Simulation summary

[r2SCAN] Sc5Mg3 (space group Cmmm): density of states at the Fermi level = 1.11 per eV per atom
[r2SCAN] BPSe4 (space group I-4): EFG tensor eigenvalue Vzz for B = 0.156 ×10²¹ V/m², B-site field-gradient asymmetry parameter = 0.00, magnitude of e²qQ/h at the B site = 0.153 MHz, highest B NQR frequency = 0.077 MHz, EFG tensor eigenvalue Vzz for P = 0.25 ×10²¹ V/m², P-site field-gradient asymmetry parameter = 0.00
[r2SCAN] PdTi4S8 (space group C2/m): L* = 66, CIELAB a* = 5, colour coordinate b* = 4, C* = 6
[r²SCAN+rVV10] P6/mmm LaCu2(0001) on P63/mmc Zr2N2S(0001): minimum interfacial distance = 2.40 Å, potential step due to the interface dipole = -1.21 eV
[r2SCAN] BaZn2(BO3)2 (space group P212121), T = 300 K: median speed of heat-carrying phonons = 2.0 km s⁻¹
[r2SCAN] K3NaCu2F9 (space group P-3m1): magnitude of e²qQ/h at the Cu site = 72.5 MHz, highest Cu NQR frequency = 36.3 MHz
[LDA] MgCr5S8 (space group F-43m): V/N = 17.3 Å3/atom
[HSE06] Rb2CdPu3O12 (space group P1): calculated minimum direct band gap = 2.40 eV
[r²SCAN+rVV10] UOBr3 (space group P42/mnm): modulus of the U atomic spin moment with SO coupling = 0.86 Bohr magnetons
[r2SCAN] Ca2Pt4Al3Sn (space group P-4m2): V/N = 19.5 Å3/atom
[HSE06] w-BN, antisite boron on the nitrogen sublattice: (+2/+1) charge transition level above the VBM = 0.12 eV, (+2/+1) charge transition level below the CBM = 6.41 eV, (+1/0) charge transition level above the VBM = 1.23 eV, (+1/0) charge transition level below the CBM = 5.30 eV, (0/-1) charge transition level above the VBM = 2.29 eV, (0/-1) charge transition level below the CBM = 4.24 eV
[r2SCAN] Sc2HfAlC (space group P4/mmm): DOS(EF) (with SOC) = 0.37 per eV per atom, atomisation energy per atom including spin-orbit effects = 5.71 eV atom⁻¹
[r²SCAN+rVV10] Rb4Ba2SnP4 (space group Cc): me* = 0.31 m0
[r²SCAN+rVV10] TiSnSe3 (space group Pnma): centroid of the occupied Se 4p PDOS (E_VBM = 0) = -2.96 eV
[r2SCAN] Pt3S2 (space group R32): smallest principal value of the plasma frequency tensor = 3.11 eV, maximum directional plasma frequency ωp,max = 3.46 eV, root-mean-square band velocity at EF = 4.07 10⁵ m/s, ρ × λ = 21.7 10⁻¹⁶ Ω m², minimum ρλ over the transport axes = 18.8 10⁻¹⁶ Ω m², ρλ along the worst axis = 23.6 10⁻¹⁶ Ω m²
[r2SCAN] Ba2CaMoO6 (space group C2/m): V/N = 14.8 Å3/atom; vs lab value: Ba2CaMoO6 (Fm-3m): volume 14.71 Å³/atom (diffraction)
[HLE17] Y4Ru3Rh (space group P4/mmm): density of electronic states g(E) within roughly 0.4 eV on either side of the Fermi level = 0.579 states/eV per atom
[r2SCAN] HoIrSi (space group Pnma): density of states at the Fermi level = 0.33 per eV per atom
[r2SCAN] BaCuF6 (space group P-1): largest on-site spin moment (sphere-integrated) = 0.55 Bohr magnetons
[r2SCAN] Sc2ZnGa2 (space group P4/mbm): unscreened Drude plasma energy = 3.86 eV, minimum principal-axis bare plasma energy ħω_p,min = 3.57 eV, lowest plasmon frequency = 14.04 eV, −ε1/ε2 at 633 nm = 0.20, solar-weighted absorptance of an optically thick sample = 43 %, light transmittance τv of a 10 nm layer = 26 %
[r2SCAN] cation-ordered wurtzite Zn3WN4, self-trapped electron: polaron self-trapping energy = 0.06 eV, energy level below the conduction band minimum = 0.42 eV, lattice deformation energy = 0.36 eV
[r²SCAN+U] Ca2CoSbO6 (space group P21/c): high-frequency edge of the phonon DOS = 727 cm-1, average phonon wavenumber = 341 cm-1, first-moment Debye temperature = 654 K, largest gap in the vibrational density of states (VDOS) = 38 cm-1, vibrational zero-point energy = 63.4 meV per atom, constant-volume specific heat capacity at 298 K = 0.549 J g⁻¹ K⁻¹
[r2SCAN] Hf2NiPdCu2Al2 (space group P-4m2): Fermi-level DOS projected onto Hf 5d orbitals (per eV per Hf atom) = 0.64, Fermi-level DOS projected onto Ni 3d orbitals (per eV per Ni atom) = 0.44, Fermi-level DOS projected onto Pd 4d orbitals (per eV per Pd atom) = 0.17, Fermi-level DOS projected onto Cu 3d orbitals (per eV per Cu atom) = 0.13, Fermi-level DOS projected onto Al 3p orbitals (per eV per Al atom) = 0.26
[PBEsol] Mg2W3O8 (space group P63mc) (remark: doubtful: the cells may differ in a second way, such as a distortion that only some of them made, so their differences needn't come from the stated change): lowest q = 0 optical phonon frequency ν_opt (minus sign if imaginary) = 47.65 cm-1
[r2SCAN] Fr2Na2IrO4 (space group C2/m): hole effective mass perpendicular to the bc plane = 14 m0, effective hole mass along the crystallographic c axis = 40 m0
[r²SCAN+rVV10 and HSE06] Mg4MnSe5 (space group I-4): ωLO,max = 337 cm-1
[r²SCAN+rVV10 shifted to the HSE06 gap] In4SnSe8 (space group R3m): calculated absorption onset relative to the band gap = 0.37 eV, direct absorption onset at α = 10 μm⁻¹ = 2.57 eV, optical absorption coefficient for vertical transitions at a wavelength of 589 nm = 5.9 per μm, ideal solar conversion efficiency of a 0.5 micron thick PV cell without phonon-assisted absorption = 10.0 %
[HSE06] PbSn4Te5 (space group I4/m): calculated E_gap = 0.39 eV
[r²SCAN shifted to the HSE06 gap + SOC] BiB2O4F (space group P32): long-wavelength refractive index = 1.92, optical dielectric constant = 3.67, n(589 nm) = 1.95, zero-frequency electronic birefringence Δn(0) = 0.035, birefringence (λ = 589 nm) = 0.038, V-number = 33
[r²SCAN+rVV10 with HSE06 band edges] InAl2Sb3 (space group Cc), substitutional carbon impurity at the antimony site, Wyck. 4a, frac. coords. 0.13 0.26 0.87: (0/-1) charge transition level above the VBM = 0.03 eV, (0/-1) charge transition level below the CBM = 1.59 eV
[r2SCAN] V2Fe3Al (space group P4/mmm): mass per unit volume = 6.97 g/cm³
[GW (G0W0@r²SCAN)] MgZnF4 (space group Pnc2): calculated minimum direct band gap = 9.64 eV, quasiparticle weight at the valence band maximum = 0.82, Z_CBM = 0.88, calculated band gap in the presence of spin-orbit coupling = 9.58 eV, calculated direct gap Eg,dir with spin-orbit coupling included = 9.64 eV